P63/mmc V2AlC(0001) on Pm-3m MgPd(111)
functional: r²SCAN+rVV10
ideal work of separation: 3.43 J m-2
shortest nearest-neighbor distance across the interface: 2.49 angstrom
junction contact potential: 0.431 eV

Mg2SeS [Pmc21], 1 + 1 superlattice
functional: HSE06
ρ: 2.721 g/cc
mean nearest-neighbour (NN) spacing: 2.480 angstrom
cell length a: 4.123 angstrom
lattice constant b: 7.140 angstrom
c lattice constant: 6.618 angstrom
mean bond length at the Se site for 4-fold coordination: 2.564 angstrom

ZrTiTe4 (zirconium titanium telluride) [P2/m]
functional: HSE06+D3(BJ)
lowest Γ-point phonon frequency excluding acoustic modes (imaginary reported as negative): 62.20 1/cm

Mn6O11F [Amm2]
functional: r²SCAN+U
minimum manganese–oxygen bond distance d_min: 1.84 angstrom
minimum manganese–fluorine bond distance d_min: 2.01 angstrom

Y-Al-Sn compound Y3Al4Sn2 [C2/m]
functional: r2SCAN
reflectivity (450 nm): 51 %
reflectivity (550 nm): 56 %
reflectivity (633 nm): 58 %
reflectivity (650 nm): 58 %

Pb7MgZr8O24 (lead magnesium zirconium oxide) [P1]
functional: B3LYP
magnetization M: 0.0 μB/atom

C18H20N4NiO6 [P-1]
functional: r²SCAN+rVV10
magnetization M: 0.0 μB/atom

Nb12AuSn3 [Pmmm]
functional: r2SCAN
ΔH_f: -0.2 eV atom⁻¹

C4H14N2O7S2Zn [P-1]
functional: r²SCAN+rVV10
average N Bader charge: -1.13 e
average H Bader charge: 0.29 e
average Zn Bader charge: 1.37 e
average C Bader charge: 0.28 e
average O Bader charge: -1.36 e
average S Bader charge: 2.60 e

In2AsP [P-4m2], As-on-In antisite (As_In)
functional: r²SCAN+rVV10 with HSE06 band edges
remark: further charges may be stable
zero-phonon line (ZPL) for electron capture at q = +2: 0.56 eV
d_FC (electron capture, initial charge state +2): 0.21 eV
average phonon energy for electron capture in charge state +2: 28 meV
lower bound on the Huang–Rhys factor S for electron capture in charge state +2: 7.5
classical barrier for electron capture by multiphonon emission at a center of charge +2: 0.15 eV
photoluminescence peak energy for radiative recombination of a conduction-band electron with the defect in charge state +2: 0.35 eV

SrNbH5 (strontium niobium hydride) [Pnnm]
functional: r²SCAN shifted to the HSE06 gap
optical permittivity ε_opt: 26.3
589 nm refractive index: 2.32
birefringence at 589 nm: 0.518
direct absorption onset at α = 1 μm⁻¹: 0.45 eV
calculated optical absorption onset relative to E_g: 0.12 eV
direct absorption onset at α = 10 μm⁻¹: 0.49 eV

Ba-Mg-Bi compound Ba2MgBi2 [Cmc21]
functional: r²SCAN+rVV10
modulus of rigidity (G): 16.8 GPa
tensile modulus: 42.3 GPa
Poisson coefficient: 0.26
ρ: 5.98 g/cc
hydrostatic bulk modulus: 28.7 GPa
universal anisotropy index A^U: 0.85

In3GaAlP5 [Cm], at 6 GPa
functional: PBEsol
lowest Γ-point phonon frequency excluding acoustic modes (imaginary reported as negative): 53.69 1/cm
average high-frequency dielectric constant: 9.982
isotropically averaged refractive index n(λ → ∞): 3.159

RbMnCr2O8 (rubidium manganese chromium oxide) [P-1]
functional: r²SCAN+U
mean-field transition temperature T_MF: 45 K
θ_CW: -49 K
bandwidth of spin-wave excitations: 6.0 meV
largest spin-wave velocity: 4.5 km s⁻¹

Na-Ir-Ni compound Na2IrNi [R3m]
functional: HSE06+D3(BJ)
remark: without LO-TO splitting
highest optical phonon frequency at Γ: 230 1/cm

Sr2PN3 [Cmce], calculated at 600 K
functional: r2SCAN
phonon thermal conductivity along the a axis: 4.5 W m⁻¹ K⁻¹
lattice thermal conductivity along the b axis: 2.6 W m⁻¹ K⁻¹
phonon thermal conductivity parallel to c: 3.0 W m⁻¹ K⁻¹

Mn-Pt compound Mn5Pt [P-62m]
functional: HSE06
electronic DOS in a window of about ±0.2 eV centered on the Fermi energy: 0.847 states/eV per atom
elastic stiffness coefficient c11: 318.6 GPa
elastic stiffness coefficient c12: 376.7 GPa
elastic stiffness coefficient c13: 230.4 GPa
elastic stiffness coefficient c33: 588.1 GPa
elastic stiffness coefficient c44: 137.4 GPa

Sr-Pt-Cu compound Sr3PtCu [P21/m]
functional: r2SCAN
spectral width of the hyperbolic regime: 0.00 eV
mean ε2 over 800–2500 nm (interband only, no Drude term): 19

spinel Sn3N4, geometry: r2SCAN
functional: r²SCAN with independent particles and HSE06's gap, where absorption reaches 1 per μm
calculated E_g^opt: 2.26 eV
lab value: band gap 1.6 eV (powder, soft X-ray absorption and emission spectroscopy)

spodumene (AlLiSi2O6), Li vacancy (V_Li)
functional: HSE06
remark: further charges may be stable
trap level E_t − E_v (0/1-): 0.73 eV
trap depth E_c − E_t (0/1-): 6.81 eV

TiTl2Br2Cl4 [C2/m]
functional: r²SCAN+rVV10 shifted to the HSE06 gap
refractive index n (λ → ∞): 2.21
optical permittivity ε_opt: 4.88
589 nm refractive index: 2.37
static electronic birefringence: 0.007
birefringence at 589 nm: 0.013
Abbe number V_d: 8.1

C13H17BrN2O [P21]
functional: r²SCAN+rVV10
cell volume per atom: 9 Å3/atom

KBaHgSb [F-43m]
functional: HSE06
cell length a: 8.349 angstrom
ρ: 5.693 g/cc
mean nearest-neighbour (NN) spacing: 3.615 angstrom
shortest interatomic distance: 3.615 angstrom

Ca4NiSe5 [R-3m]
functional: r2SCAN
ΔH_f: -1.8 eV atom⁻¹